We ran HSE on TaRuAs [#216] and found that its calculated Eg^dir is 1.76 eV and its calculated electronic band gap Eg with SOC included is 1.32 eV.
We ran HSE on Sc2SnTe4 [#12] and found that its calculated Eg^dir is 1.02 eV, its calculated electronic band gap Eg with SOC included is 0.28 eV, its density ρ is 5.28 g/cm3 and its decomposition energy ΔEd (compound minus competing phases) is 30 meV per atom.
When Ba2CaH6 [#164] is calculated with HSE, the calculated Eg^dir is 3.41 eV and the calculated electronic band gap Eg with SOC included is 3.05 eV.
We ran HSE on BaPoTeO6 [#149] and found that its calculated Eg^dir is 4.42 eV, its calculated electronic band gap Eg with SOC included is 3.42 eV and its calculated lowest direct energy gap with spin–orbit effects is 3.44 eV.
When columbite-type magnesium metavanadate is calculated with HSE, the calculated Eg^dir is 3.62 eV and the calculated electronic band gap Eg with SOC included is 3.56 eV.
When RhTaO4 [#13] is calculated with HSE, the calculated Eg^dir is 2.82 eV and the calculated electronic band gap Eg with SOC included is 2.67 eV.
We ran HSE on Rb2Hf3O6(O2) [P-1] and found that its calculated Eg^dir is 5.59 eV, its density ρ is 6.46 g/cm3 and its decomposition energy ΔEd (compound minus competing phases) is 82 meV per atom.
When GdHg7Zn8PSe8S7 [#8] is calculated with HSE, the calculated Eg^dir is 1.42 eV.
We ran HSE on Rb2GeS3 [#12] and found that its calculated Eg^dir is 3.48 eV and its calculated electronic band gap Eg with SOC included is 3.39 eV.
We ran HSE on NaCaBiBr6 [#163] and found that its calculated Eg^dir is 4.57 eV, its calculated electronic band gap Eg with SOC included is 3.37 eV and its calculated lowest direct energy gap with spin–orbit effects is 3.41 eV.
We ran r2SCAN+rVV10 on MgAl2Te4 [R-3m] and found that its calculated Eg^dir is 1.21 eV.
We ran HSE on C4H14Cl4N2Pd [#14] and found that its calculated Eg^dir is 2.93 eV and its calculated electronic band gap Eg with SOC included is 2.86 eV.
We ran HSE on Ba3Sc2NpO9 [#164] and found that its calculated Eg^dir is 3.63 eV.
When CsErZnTe3 [#63] (on the r2SCAN+rVV10 structure) is calculated with CAM-B3LYP (remark: 4f levels left out), the calculated Eg^dir is 4.62 eV. Experimentally, it has a band gap of 2.12 eV (orthorhombic, approximate).
When CsPbPdF6 [Imma] is calculated with HSE, the calculated Eg^dir is 2.97 eV.
We ran HSE on CoMnO3 [#12] and found that its calculated Eg^dir is 2.06 eV.
When CsAg2CrCl8 [#2] is calculated with r2SCAN+U+rVV10, the calculated Eg^dir is 0.49 eV.
We ran HSE on Rb2AgAlAs2 [#72] and found that its calculated Eg^dir is 1.43 eV and its calculated electronic band gap Eg with SOC included is 1.37 eV.
When tricesium bismuthide [#225] is calculated with HSE, the calculated Eg^dir is 1.40 eV, the calculated electronic band gap Eg with SOC included is 0.54 eV and the calculated lowest direct energy gap with spin–orbit effects is 0.97 eV. Experiment gives it a band gap of 0.55 eV (β).
We ran HSE on BiGaO2S [P4mm] and found that its calculated Eg^dir is 3.42 eV, its calculated electronic band gap Eg with SOC included is 2.30 eV and its calculated lowest direct energy gap with spin–orbit effects is 3.20 eV.
When monoclinic lithium zirconium oxide [#15] is calculated with r²SCAN, the calculated Eg^dir is 4.49 eV. Measurements on Li2ZrO3 (C2/c) find a smallest direct gap of 5.5 eV (powder, UV-vis diffuse reflectance).
When C10H8ClMnN3O2 [#2] is calculated with r2SCAN+rVV10, the calculated Eg^dir is 1.96 eV.
When (C12H10O4N2)Cl2 [C2] is calculated with HSE, the calculated Eg^dir is 3.75 eV and the calculated electronic band gap Eg with SOC included is 3.69 eV.
When C5H8O5 [#5] is calculated with HSE, the calculated Eg^dir is 6.36 eV and the calculated electronic band gap Eg with SOC included is 6.36 eV.
When UIrS4 [#10] is calculated with r2SCAN+rVV10, the calculated Eg^dir is 0.75 eV and the calculated electronic band gap Eg with SOC included is 0.52 eV.
We ran HSE on K2NaCrH6 [#225] and found that its calculated Eg^dir is 4.84 eV.
We ran r2SCAN+U on CuHgMn2O6 [#12] and found that its calculated Eg^dir is 1.59 eV and its calculated electronic band gap Eg with SOC included is 1.23 eV.
We ran HSE on trirutile Cr2TeO6 and found that its calculated Eg^dir is 3.46 eV.
We ran r2SCAN+rVV10 on RbBiH2F8 [#2] and found that its calculated Eg^dir is 3.70 eV and its calculated electronic band gap Eg with SOC included is 3.68 eV.
We ran HSE on SbBO4 [#141] and found that its calculated Eg^dir is 3.56 eV and its calculated electronic band gap Eg with SOC included is 3.53 eV.
We ran r2SCAN0 on perovskite potassium trifluorocuprate(II) [#140] and found that its calculated Eg^dir is 6.24 eV.
We ran HSE on Ba2SmRuO6 [Fm-3m] (remark: 4f levels left out) and found that its calculated Eg^dir is 2.40 eV.